Compound & Space group & System & Functional & Remark & Result & experiment \\
\hline
MgIn$_{2}$Te$_{4}$ (magnesium indium telluride) & I$\bar{4}$, No. 82 & 300 K & r²SCAN+rVV10 & - & phonon frequency at 50% of cumulative κ$_{lat}$ (grain size 100 nm) 32 cm-1; phonon frequency at 90% of cumulative κ$_{lat}$ (grain size 100 nm) 60 cm-1 & - \\
C$_{17}$H$_{18}$O$_{3}$S & P$\bar{1}$, No. 2 & - & r²SCAN+rVV10 & - & n-type DOS effective mass 11 mₑ; effective DOS N$_{c}$ (T = 300 K) 9.6e+20 cm⁻³; energy separation to the next conduction band 0.19 eV; valence-band hole effective mass 42 mₑ; hole DOS mass m$_{dh}$ 17 mₑ; effective density of states in the valence band at 300 K 1.8e+21 cm⁻³ & - \\
Cd$_{4}$MgTe$_{5}$ & R3m, No. 160 & electron carriers & HSE06+SOC & - & thermopower S with 1e+18 carriers/cm³ at 300 K -222 μV/K; thermopower S with 1e+19 carriers/cm³ at 300 K -76 μV/K; thermopower S with 1e+20 carriers/cm³ at 300 K -17 μV/K & - \\
CsIrF6 & R-3m & - & PBEsol+SOC & - & largest atomic spin magnetic moment 0.689 μB; maximum absolute m$_{orb}$ over all atomic sites 0.266 μB & - \\
AuGa$_{4}$PtSr$_{2}$ & Amm2, No. 38 & - & DFT-r2SCAN & - & density of states at the Fermi level with spin-orbit coupling 0.39 per eV per atom & - \\
Cs$_{2}$KPo$_{4}$Ta & I$\bar{4}$2m, No. 121 & - & r²SCAN shifted to the HSE06 gap+SOC & - & long-wavelength refractive index 2.47; high-frequency dielectric constant ε$_{∞}$ 6.12; index of refraction at 589 nm 2.89; long-wavelength Δn 0.030; Δn(589 nm) 0.081; direct absorption onset at α = 1 μm⁻¹ 1.37 eV & - \\
CoMn$_{2}$Rh$_{9}$ & P4/mmm, No. 123 & - & DFT-r2SCAN & - & largest local spin moment inside an integration sphere 3.71 μB & - \\
SiO2 & C2 & -2.4% biaxial strain in the (010) plane & HISS & - & mean atomic volume 15 Å3/atom & unstrained SiO2 (P3121): volume 12.62 Å³/atom (diffraction) \\
CuGa₂AsTe₂ & I4̄m2 & n-type carriers & r²SCAN+SOC & The undoped crystal's own electrons and holes change the coefficient by 10 μV/K or more up to 10¹⁸ per cm³ at 600 K and up to 10¹⁹ at 900 K, and the second set's often at heavier doping and lower temperature too. Those values hang on the gap, and on giving electrons and holes the same relaxation time. r2SCAN usually makes a gap too narrow. HSE06 gives these bands a gap of 0.77 eV & thermopower S with 1e+18 carriers/cm³ at 900 K -212 μV/K; thermopower S with 1e+19 carriers/cm³ at 900 K -306 μV/K; thermopower S with 1e+20 carriers/cm³ at 900 K -202 μV/K & - \\
NbPt$_{2}$Ti & P4/mmm, No. 123 & - & DFT-r2SCAN & - & interband ε$_{2}$ at 3 eV 17; interband ε$_{2}$ at 5 eV 13 & - \\
Cs2KTiF6 & Immm & (001) surface, ending in F over 2 Cs, from the bulk band edges & DFT-HSE06 & - & surface EA 0.0 eV & - \\
As$_{4}$Ni$_{3}$PdTiZr$_{2}$ & Pm, No. 6 & - & DFT-r2SCAN & - & average Bader charge of Zr 1.62 e; average Bader charge of Ti 1.43 e; average Bader charge of Ni -0.17 e; average Bader charge of Pd -0.48 e; average Bader charge of As -0.92 e & - \\
Mo$_{5}$Nb$_{3}$ & Imm2, No. 44 & - & MS1 & - & near-Fermi-level density of states (DOS, window half-width ≈ 0.2 eV) 0.496 states/eV per atom & - \\
Be$_{5}$MgS$_{2}$Te$_{4}$ & P3m1, No. 156 & -1.5% uniaxial strain parallel to [0001] & DFT-HSE06 & - & computed energy band gap 1.5 eV & - \\
epsilon-Fe2N-type tungsten semicarbide & - & - & DFT-r2SCAN & - & unscreened plasma energy ħω_pl 5.1 eV; root-mean-square Fermi velocity 0.48 ×10⁶ m/s; total DOS at the Fermi level (both spins) 0.54 per eV per atom; Eliashberg coupling constant λ 1.11; λ$_{tr}$ 1.09; phonon energy at which the cumulative transport electron-phonon coupling reaches half its total 14 meV & - \\
Sr2Pt6SiP & R-3m & - & DFT-r2SCAN & - & minimum platinum–phosphorus bond distance d$_{min}$ 2.35 angstrom; minimum platinum–silicon bond distance d$_{min}$ 2.41 angstrom; minimum strontium–platinum bond distance d$_{min}$ 3.23 angstrom & - \\
YAuZnGa2 & I-4m2 & - & DFT-r2SCAN & - & bare Drude plasma energy 5.98 eV; lowest principal unscreened plasma frequency 5.53 eV; lowest volume plasmon energy E$_{p}$ 13.47 eV; −ε$_{1}$/ε$_{2}$ at 633 nm 0.04; solar absorptivity of the opaque material 40 %; luminous transmittance of a 10 nm thick film 31 % & - \\
As$_{4}$CdGeIn$_{2}$ & I$\bar{4}$2m, No. 121 & V$_{As}$ center & r²SCAN+rVV10 with HSE06 band edges & - & no. of unpaired electrons for defect charge +1 0.00; no. of unpaired electrons for defect charge 0 1; no. of unpaired electrons for defect charge -1 0.00 & - \\
CsCl-type InRh & - & biaxially strained by +1.6% in the (110) plane & DFT-HSE06 & without LO-TO splitting & highest Γ-point phonon frequency 183 cm-1 & - \\
CaCl$_{6}$SrTl$_{2}$ & R3, No. 146 & - & r²SCAN+rVV10 shifted to the HSE06 gap & - & direct absorption onset at α = 1 μm⁻¹ 5.48 eV; computed onset energy in excess of the band gap E$_{g}$ 0.08 eV; direct absorption onset at α = 10 μm⁻¹ 5.54 eV; α$_{dir}$(589 nm) 0.00 per μm; ideal solar conversion efficiency of a 0.5 micron thick PV cell without phonon-assisted absorption 0.0 % & - \\
Ga$_{2}$Sn$_{3}$Sr$_{3}$ & Cmcm, No. 63 & - & DFT-r2SCAN & - & computed energy band gap 0.0 eV & - \\
cubic FeNi$_{3}$ (100)/cubic LiCl (100) & - & - & r²SCAN+rVV10 & - & shortest interfacial contact distance 2.51 angstrom; interface dipole potential 1.27 eV & - \\
Al$_{2}$Cl$_{8}$NaTl & R$\bar{3}$, No. 148 & - & r²SCAN+rVV10 & - & in-plane (ab) hole effective mass 13 mₑ; hole effective mass along c 6.8 mₑ & - \\
Pb$_{3}$S$_{2}$Se$_{4}$Sn$_{3}$ & P$\bar{3}$m1, No. 164 & - & HISS+SOC & doubtful: the gap is so narrow that the bands may be crossed or inverted & computed energy band gap 0.1 eV & - \\